Calculated properties

AM05 gives mullite-type Bi₂Fe₄O₉ a spin magnetic moment μS on the iron atom of 3.39 μ_B and a spin magnetic moment μS on the oxygen atom of 0.33 μ_B. Measurements on it find an ordered moment of 3.52 μB (single crystal, for Fe, 15 K, single-crystal neutron diffraction).